Calculated properties

r²SCAN+rVV10 run on PuCCl [C2/m] finished: hull distance = 0.0 meV atom⁻¹, cohesion energy = 5.58 eV per atom, density of states at the Fermi level = 0.18 per eV per atom, bare electronic specific heat coefficient γ = 1.26 mJ/(mol K²), density = 8.05 g/cm3, formation energy with SOC = -1.340 eV per atom
r2SCAN run on Cu₂PdLa [Cmcm] finished: hull distance = 58 meV atom⁻¹, cohesion energy = 4.35 eV per atom, density of states at the Fermi level = 0.40 per eV per atom, bare electronic specific heat coefficient γ = 3.80 mJ/(mol K²), density = 8.38 g/cm3
r2SCAN run on CuSc₂Y [Pnma] finished: hull distance = 48 meV atom⁻¹, cohesion energy = 4.12 eV per atom, density of states at the Fermi level = 0.62 per eV per atom, bare electronic specific heat coefficient γ = 5.84 mJ/(mol K²), density = 4.31 g/cm3
r2SCAN run on SnZr₂Hf [P4/mmm] finished: hull distance = 79 meV atom⁻¹, cohesion energy = 5.60 eV per atom, density of states at the Fermi level = 0.89 per eV per atom, bare electronic specific heat coefficient γ = 8.44 mJ/(mol K²), density = 9.04 g/cm3, formation energy with SOC = -0.349 eV per atom
r2SCAN run on InZnSr₂ [P4/mmm] finished: hull distance = 41 meV atom⁻¹, cohesion energy = 2.22 eV per atom, density of states at the Fermi level = 0.63 per eV per atom, bare electronic specific heat coefficient γ = 5.92 mJ/(mol K²), density = 4.70 g/cm3
r2SCAN run on Nb₃CaS₆ [P6₃22] finished: hull distance = 0.0 meV atom⁻¹, cohesion energy = 5.50 eV per atom, density of states at the Fermi level = 0.38 per eV per atom, bare electronic specific heat coefficient γ = 9.0 mJ/(mol K²), density = 4.04 g/cm3
r2SCAN run on Al₂Ba₃GeSi [Imm2] finished: hull distance = 0.0 meV atom⁻¹, cohesion energy = 3.64 eV per atom, density of states at the Fermi level = 0.38 per eV per atom, bare electronic specific heat coefficient γ = 6.30 mJ/(mol K²), density = 4.22 g/cm3
r²SCAN+rVV10 run on ScAmSb [P4/nmm] finished: hull distance = 12 meV atom⁻¹, cohesion energy = 4.14 eV per atom, density of states at the Fermi level = 0.51 per eV per atom, bare electronic specific heat coefficient γ = 3.60 mJ/(mol K²), density = 8.28 g/cm3, formation energy with SOC = -0.910 eV per atom
r2SCAN run on Nb2CuAs [P21/m] finished: hull distance = 78 meV atom⁻¹, cohesion energy = 5.31 eV per atom, density of states at the Fermi level = 0.30 per eV per atom, bare electronic specific heat coefficient γ = 2.88 mJ/(mol K²), density = 8.59 g/cm3
r2SCAN run on SnNi₂Y [P6₃/mmc] finished: hull distance = 30 meV atom⁻¹, cohesion energy = 4.68 eV per atom, density of states at the Fermi level = 0.55 per eV per atom, bare electronic specific heat coefficient γ = 5.20 mJ/(mol K²), density = 7.67 g/cm3, formation energy with SOC = -0.513 eV per atom
r2SCAN run on Ag₄IrSc₅ [P4/mmm] finished: hull distance = 26 meV atom⁻¹, cohesion energy = 4.31 eV per atom, density of states at the Fermi level = 0.71 per eV per atom, bare electronic specific heat coefficient γ = 16.6 mJ/(mol K²), density = 7.34 g/cm3, formation energy with SOC = -0.433 eV per atom
r²SCAN+rVV10 run on NdBi (neodymium bismuthide) [Fm-3m] (remark: 4f levels left out) finished: hull distance = 0.0 meV atom⁻¹, density of states at the Fermi level = 0.12 per eV per atom, bare electronic specific heat coefficient γ = 0.56 mJ/(mol K²), density = 8.66 g/cm3, formation energy with SOC = -1.198 eV per atom; vs measured: formation enthalpy = -222.9 kJ/mol (at room temperature, by direct calorimetry)